Heat capacity at 300 K, by material and method

wurtzite GaN (P63mc): calculated: PET-OMAD-S (machine-learned potential) 35.98 J/(K mol GaN); GGA-PBEsol 35.64 J/(K mol GaN); r²SCAN 35.14 J/(K mol GaN) | expt.: 35.4 J/(mol K) (heat capacity, single crystal, 298 K, DSC)
rock-salt AgBr (Fm-3m): calculated: PET-OMAD-S (machine-learned potential) 52 J/(K mol AgBr); DFT-LDA 51.38 J/(K mol AgBr); GGA-PBEsol 52.3 J/(K mol AgBr); r²SCAN 52.48 J/(K mol AgBr) | expt.: 52.38 J/(mol K) (heat capacity, cubic); 53.6 J/(mol K) (heat capacity, 293 K); 52.4 J/(mol K) (heat capacity, 298.15 K, evaluated compilation)
ε-ZrH2: calculated: GGA-PBEsol 29.67 J/(K mol ZrH2); PET-OMAD-S (machine-learned potential) 30.9 J/(K mol ZrH2); PBEsol, quasi-harmonic to first order, at constant pressure 30.6 J/(K mol ZrH2); GGA-PBE 30.48 J/(K mol ZrH2); r²SCAN 30 J/(K mol ZrH2) | expt.: 31 J/(mol K) (heat capacity, single crystal, 298 K); 30.69 J/(mol K) (heat capacity, 295.39 K); 30.96 J/(mol K) (heat capacity, 298 K); 30.99 J/(mol K) (heat capacity, 298.15 K, evaluated compilation)
alpha-MnS: calculated: r²SCAN 47.8 J/(K mol MnS); r2SCAN, quasi-harmonic to first order, at constant pressure, with the electrons' part, if any 47.8 J/(K mol MnS); r2SCAN, quasi-harmonic to first order, at constant pressure 47.8 J/(K mol MnS) | expt.: 50 J/(mol K) (heat capacity, α, 298.15 K); 50.68 J/(mol K) (heat capacity); 49.96 J/(mol K) (heat capacity, alabandite, 298 K)
rock-salt MgSe: calculated: PET-OMAD-S (machine-learned potential) 48.76 J/(K mol MgSe); r²SCAN 48.26 J/(K mol MgSe); GGA-PBEsol 48.24 J/(K mol MgSe); GGA-PBE 48.7 J/(K mol MgSe); DFT-LDA 48.02 J/(K mol MgSe) | expt.: 47.98 J/(mol K) (heat capacity, rock salt, 298 K)
ferroelectric LiNbO3: calculated: GGA-PBEsol 96.6 J/(K mol LiNbO3); r2SCAN, quasi-harmonic to first order, at constant pressure, with the electrons' part, if any 96.5 J/(K mol LiNbO3); r2SCAN+rVV10, quasi-harmonic to first order, at constant pressure, with the electrons' part, if any 96 J/(K mol LiNbO3); r²SCAN 96.5 J/(K mol LiNbO3); PET-OMAD-S (machine-learned potential) 97.05 J/(K mol LiNbO3) | expt.: 93 J/(mol K) (heat capacity, single crystal, congruent composition); 96 J/(mol K) (heat capacity)
1T-TiS2: calculated: r2SCAN+rVV10 68.1 J/(K mol TiS2) | expt.: 67.35 J/(mol K) (heat capacity, 298.15 K, adiabatic calorimetry); 67.9 J/(mol K) (heat capacity, 298.15 K); 67.91 J/(mol K) (heat capacity, A (low-temperature solid), 298 K)
PdTe2 (P-3m1): calculated: PET-OMAD-S (machine-learned potential) 74.16 J/(K mol PdTe2); GGA-PBEsol 74.73 J/(K mol PdTe2); r2SCAN+rVV10 74.7 J/(K mol PdTe2) | expt.: 76.74 J/(mol K) (heat capacity, 300.74 K); 18.31 cal/(mol K) (heat capacity, 298 K)
Pd4Se (P-421c): calculated: r²SCAN 126 J/(K mol Pd4Se) | expt.: 137 J/(mol K) (heat capacity, 298.15 K, calorimetry); 32.75 cal/(mol K) (heat capacity, 298.15 K, adiabatic calorimetry)
orthorhombic BaBr2 (Pnma): calculated: GGA-PBEsol 77.1 J/(K mol BaBr2) | expt.: 77 J/(mol K) (heat capacity, 298 K); 17.81 cal/(mol K) (heat capacity, 298 K)
hexagonal CdS: calculated: GGA-PBEsol 46.34 J/(K mol CdS); r2SCAN+rVV10 46.4 J/(K mol CdS); PET-OMAD-S (machine-learned potential) 46.42 J/(K mol CdS) | expt.: 48.7 J/(mol K) (heat capacity, 298 K); 46.2 J/(mol K) (heat capacity); 48.6 J/(mol K) (heat capacity, wurtzite, single crystal, 298 K); 49.62 J/(mol K) (heat capacity, 300 K)
chalcopyrite ZnSnAs2 (I-42d): calculated: r2SCAN+rVV10 94.8 J/(K mol ZnSnAs2); GGA-PBEsol 94.8 J/(K mol ZnSnAs2); PET-OMAD-S (machine-learned potential) 94.92 J/(K mol ZnSnAs2) | expt.: 96.4 J/(mol K) (heat capacity)